crystal & symmetry & system & experiment & functional & computed bandgap energy [eV] \\
\hline
shandite Ni$_3$Sn$_2$S$_2$ & - & uniaxial strain ε = +2.4% along [0001] & unstrained Ni3Sn2S2 (R-3m): band gap = 0 eV (metallic, no gap) & PBEsol & 0.00 \\
Mo1 Re1 S4 & Cm & +1% equibiaxial strain in (100) & - & PBE+D3(BJ) & 0.00 \\
Ge2 Hf3 P1 Ru3 & P-62m & - & - & r2SCAN & 0.00 \\
AgInP2Se6 & R3 & - & - & HSE06 & 1.55 \\
Cs1 Cu1 Se1 & Cmcm & - & - & HSE06+D3 & 2.69 \\
α-quartz SiO$_2$ & - & ε$_{biax}$ = +1% in the (0001) plane, all other strains zero & unstrained SiO2 (quartz, P3121): band gap = 9.0 eV (approximate) & PBE & 5.65 \\
cubic Na$_3$Sb & - & - & Na3Sb (hexagonal, Na3As type, P63/mmc): band gap = 1.1 eV (n-type) & PBEsol & 0.49 \\
CsK3Cl4 & Pm-3m & - & - & PBEsol & 4.56 \\
Li1 O4 Re1 & I4$_1$/a & - & - & r2SCAN & 4.05 \\
Al1 As3 Ga2 & I-4m2 & cell parameters taken from Ga$_2$AlP$_3$ & - & HSE06@PBE & 1.83 \\
Au1 Bi2 & Pa-3 & - & - & r2SCAN & 0.00 \\
RaPdI4 & P21/c & - & - & r2SCAN+rVV10 & 1.44 \\
cassiterite (SnO$_2$) & - & -3% equibiaxial strain in (001) & unstrained SnO2 (P42/mnm): band gap = 3.6 eV (300 K, optical) & PBE & 0.90 \\
Mg1 Mo1 N4 Rb4 & I222 & - & - & r2SCAN & 2.29 \\
In2 Sc1 Te3 & P-3m1 & - & - & r2SCAN & 0.00 \\
Al2CGe & P63/mmc & - & - & PBEsol & 0.00 \\
Cu1 F6 Rb1 & R-3m & - & - & HSE06 & 2.58 \\
C2 Cd1 Li2 O6 & R-3 & - & - & r2SCAN+D4 & 3.96 \\
Ti2InC & P63/mmc & at 5 GPa & Ti2InC (P63/mmc) at ambient pressure: band gap = 0 eV (a metal, no gap) & PBE+SOC & 0.00 \\
GdAl2C & R-3m & - & - & r2SCAN & 0.00 \\
As2 Pd2 Sr1 & Fmmm & - & As2 Pd2 Sr1 (I4/mmm): band gap = 0 eV (a metal, no gap) & r2SCAN & 0.00 \\
Cl4 Sn1 & P-43m & - & - & r2SCAN+rVV10 & 3.31 \\
ZrSiO4 & I41/amd & - & band gap = 6.5 eV (body-centred tetragonal, approximate) & PBE & 4.59 \\
zinc-blende AlP & - & - & band gap = 2.43 eV (zincblende, 300 K, indirect) & PBEsol & 1.45 \\